Computed values

| Crystal | Space group | System | Functional | Remark | Result | experiment |
|---|---|---|---|---|---|---|
| cubic TiFeRhAl | #216 | temperature: 300, bands: hse06, carriers: electrons, doping: 19 | AMSET without the carriers' screening of phonons (r²SCAN's bands fitted to HSE06's, with spin-orbit coupling) | - | n-type Seebeck coefficient S (10¹⁹ cm⁻³, 300 K, AMSET) -477 μV/K; AMSET-calculated power factor (PF) at 300 K, maximised over electron concentration 128.2 μW/(cm K²); n-type PF_max at 300 K (AMSET, best axis) 128.2 μW/(cm K²); n-type power factor anisotropy at 300 K (AMSET, best-axis peak over worst-axis value at the same doping) 1.0; maximum figure of merit zT under electron doping at 300 K using an assumed lattice thermal conductivity 1.96 | - |
| triclinic TiNbSbO₆ | #2 | p-type transport | HSE06 + SOC | - | Seebeck coefficient at 900 K and a carrier concentration of 1e+18 cm⁻³ 705 μV/K; Seebeck coefficient at 900 K and a carrier concentration of 1e+19 cm⁻³ 506 μV/K; Seebeck coefficient at 900 K and a carrier concentration of 1e+20 cm⁻³ 310 μV/K; Seebeck coefficient at 900 K and a carrier concentration of 1e+21 cm⁻³ 125 μV/K | - |
| triclinic C₈H₆N₄OS | #2 | - | r²SCAN+rVV10 | - | V/N 10.6 A^3/atom | volume = 11.24 Å³/atom (293 K, diffraction) |
| glassy 72SiO₂–28BaO (mol%) | - | - | r²SCAN+rVV10 | a learned potential made the glass | mean Born charge of Ba 2.61 e; mean Born charge of O -1.75 e; mean Born charge of Si 3.16 e | - |
| LaMnRuC2 | I-4m2 | - | DFT (r2SCAN) | - | 11 component of the elastic stiffness tensor in Voigt notation 255 GPa; 12 component of the elastic stiffness tensor in Voigt notation 112 GPa; 13 component of the elastic stiffness tensor in Voigt notation 90.9 GPa; 33 component of the elastic stiffness tensor in Voigt notation 229 GPa; 44 component of the elastic stiffness tensor in Voigt notation 35.2 GPa; 66 component of the elastic stiffness tensor in Voigt notation 135 GPa | - |
| Lu₃Ga₅O₁₂ garnet | - | neutral vacant O site, O-rich | DFT (r2SCAN) | - | ΔEf without atomic relaxation 5.61 eV; change in net magnetic moment 0.0 μ_B | - |
| monoclinic GeSi₂C₃ | #8 | +2% (001) biaxial strain, out-of-plane dimension fixed | DFT (PBEsol) | - | strain energy Es 12.87 meV per atom; average in-plane stress (tensile positive) 9.056 GPa | - |
| KNpF8 | P4/nmm | - | r²SCAN shifted to the HSE06 gap + SOC | - | lowest photon energy with direct absorption coefficient α_dir ≥ 1 μm⁻¹ 2.79 eV; calculated absorption edge offset above Eg 0.00 eV; lowest photon energy with direct absorption coefficient α_dir ≥ 10 μm⁻¹ 3.26 eV; optical absorption coefficient for vertical transitions at a wavelength of 589 nm 0.00 per μm; maximum theoretical PV efficiency for a 0.5-micrometer-thick absorber (direct absorption only) 7.2 % | - |
| cubic TiCu₂Al | #225 | uniaxially strained by -1.5% along [110] | vdW-DF2 | - | density of states within about 0.2 eV of the Fermi energy 0.481 states/eV per atom; mean magnitude of the group velocity on the Fermi surface 4.406 10⁵ m/s; strain energy Es 0.966 meV per atom; stress along the uniaxial loading direction (positive for tension) -1.552 GPa | - |
| rhombohedral RhTi₃S₆ | #148 | - | DFT (r2SCAN) | - | electron occupation of the 4d subshell per rhodium atom 7.9; normalized first moment of the occupied Rh 4d projected density of states about EF -3.12 eV; electron occupation of the 3d subshell per titanium atom 2.8; normalized first moment of the occupied Ti 3d projected density of states about EF -3.25 eV; electron occupation of the 3p subshell per sulfur atom 4.5; normalized first moment of the occupied S 3p projected density of states about EF -4.14 eV | - |
| orthorhombic NiMnO₂(OH) | #36 | - | r²SCAN+U | - | K0 146 GPa | - |
| monoclinic NiRh₆Ir | #12 | - | DFT (r2SCAN) | - | enthalpy of formation 0.01 eV atom⁻¹ | - |
| monoclinic Cu₅Au₆Ga | #10 | - | DFT (r2SCAN) | - | worst-axis ρ0λ 9.99 ×10⁻¹⁶ Ω m² | - |
| D03-ordered Fe₃Al | - | - | r²SCAN+D3 | - | enthalpy of formation -0.15 eV atom⁻¹ | formation enthalpy = -78 kJ/mol (assessed experimental data) |
| monoclinic ZnC₂H₆ | #14 | - | r²SCAN+rVV10 | - | distance to the convex hull 156 meV per atom; E_coh 3.52 eV atom⁻¹; density 1.92 g/cm³ | - |
| rhombohedral La₆CrO₁₂ | #148 | - | r²SCAN + SOC | The undoped crystal's own electrons and holes change the coefficient by 10 μV/K or more up to 10¹⁹ per cm³ at 900 K, and the second set's often at heavier doping and lower temperature too. Those values hang on the gap, and on giving electrons and holes the same relaxation time. r2SCAN usually makes a gap too narrow. HSE06 gives these bands a gap of 2.03 eV; The holes are so heavy that they may hop rather than move in bands, which the calculation assumes | Seebeck coefficient S of the undoped material at 600 K 678 μV/K; Seebeck coefficient S of the undoped material at 900 K 512 μV/K | - |
| monoclinic MnSe₂O₅ | #15 | - | HISS | - | calculated band gap Eg 4.52 eV | - |
| tetragonal Ni₃CuAl₂ | #123 | neutral vacant Ni site (next to 4 Al, 4 Cu and 6 Ni), 24-atom simulation cell, with respect to the elemental phases | hybrid DFT (HSE06) | doubtful: it includes the strain energy of another functional's geometry | formation energy E_f 1.05 eV | - |
| rhombohedral ordered Ga₀.₅Al₀.₅F₃ | #148 | T = 600 K | DFT (r2SCAN) | - | κ_lat 6.0 W m-1 K-1; isotopically pure κph 6.0 W m-1 K-1; lattice thermal conductivity at a grain size of 100 nm 5.1 W m-1 K-1; lattice thermal diffusivity αL 1.7 mm²/s; volumetric heat capacity at constant volume 3.48 MJ/(m³ K); mode-heat-capacity-weighted average anharmonic linewidth as a percentage of frequency 3.5 | - |
| RbLiPaSe3 | Cmcm | - | hybrid DFT (HSE06) | - | calculated band gap Eg 2.41 eV | - |
| rhombohedral K₃LuBr₆ | #146 | - | DFT (PBEsol) | - | arithmetic mean of the Voigt and Reuss shear moduli 4.90 GPa; aggregate Young's modulus Y (VRH) 13.17 GPa; C11 23.28 GPa; C12 14.32 GPa; C13 10.84 GPa | - |
| amorphous Ag6Te87Se7 | - | - | r²SCAN+rVV10 | a learned potential made the glass | cv (harmonic, 500 K) 0.201 J/(g K); cv (harmonic, 600 K) 0.202 J/(g K) | - |
| 51R-SiC | #160 | - | DFT (r2SCAN) | - | no 2.557; nc 2.604 | SiC (moissanite, P63mc): refractive index = 2.654 (single crystal, at 755 nm, along c); SiC (phase not stated): refractive index = 2.68 (at 496 nm, in the basal plane) |
| cubic zirconium nitride (100)/cubic lithium antimonide (100) stack | - | - | r²SCAN+rVV10 | - | closest atomic contact across the interface 1.95 Å; interfacial dipole 0.32 eV | - |